First-principles data

IrRu (space group P4/mmm) / PET-OMAD-S (machine-learned potential) / shear modulus (Hill average) 255.1 GPa / Young's modulus (Hill average) 613.9 GPa / highest zone-centre vibration of the computed cell 194.5 cm⁻¹ / energy of mixing from Ir and Ru in the Fm-3m structure -62.77 meV/atom / Poisson's ratio (Hill average) 0.203 / longitudinal speed of sound in a polycrystal 6.206 km/s
Al2RhLi (space group Fm-3m) / PET-OMAD-S (machine-learned potential) / shear modulus (Hill average) 55.69 GPa / Young's modulus (Hill average) 144.1 GPa / elastic constant C11 147.9 GPa / elastic constant C12 100.3 GPa / elastic constant C44 97.16 GPa / Poisson's ratio (Hill average) 0.293
GaIn2Sb3 (space group I-4m2) / PET-OMAD-S (machine-learned potential) / shear modulus (Hill average) 22.13 GPa / Young's modulus (Hill average) 56.93 GPa / elastic constant C11 78.04 GPa / elastic constant C12 21.06 GPa / elastic constant C13 34.81 GPa / elastic constant C33 61.46 GPa
AlGa2P2Sb (space group Cm) / PET-MAD-S 1.6 (machine-learned potential) / shear modulus (Hill average) 40.16 GPa / Young's modulus (Hill average) 100.6 GPa / Poisson's ratio (Hill average) 0.252 / Vickers hardness (empirical estimate) 6.065 GPa / longitudinal speed of sound in a polycrystal 5.350 km/s / transverse speed of sound in a polycrystal 3.080 km/s
NbHf3C4 (space group Pm-3m) / PET-OMAD-S (machine-learned potential) / shear modulus (Hill average) 164.8 GPa / Young's modulus (Hill average) 404.7 GPa / highest zone-centre vibration of the computed cell 581.7 cm⁻¹ / energy of mixing from HfC and NbC in the Fm-3m structure -27.52 meV/atom / Poisson's ratio (Hill average) 0.228 / longitudinal speed of sound in a polycrystal 6.291 km/s
cubic PbF2 / PET-OMAD-S (machine-learned potential) / shear modulus (Hill average) 19.08 GPa / Young's modulus (Hill average) 52.33 GPa / elastic constant C11 95.65 GPa / elastic constant C12 53.62 GPa / elastic constant C44 17.89 GPa / Poisson's ratio (Hill average) 0.371; vs measured: shear modulus 22.43 GPa (fluorite, 298 K, Hill average of single-crystal elastic constants, resonance), Young's modulus 60.6 GPa (β), C11 88.8 GPa (cubic, single crystal, 300 K), C12 47.2 GPa (fluorite, single crystal), C44 20.84 GPa (single crystal, single-crystal elastic measurement), Poisson's ratio 0.334 (fluorite, 298 K, Hill average of single-crystal elastic constants, resonance)
MgGeO3 (space group R-3c) / MACE-MPA-0+D3(BJ) (machine-learned potential) / shear modulus (Hill average) 62.80 GPa / Young's modulus (Hill average) 159.3 GPa / elastic constant C11 258.6 GPa / elastic constant C12 105.5 GPa / elastic constant C13 47.57 GPa / elastic constant C33 161.0 GPa
antifluorite Li2Se / DFT (PBEsol) / shear modulus (Hill average) 26.89 GPa / Young's modulus (Hill average) 64.29 GPa / elastic constant C11 68.33 GPa / elastic constant C12 18.63 GPa / elastic constant C44 28.34 GPa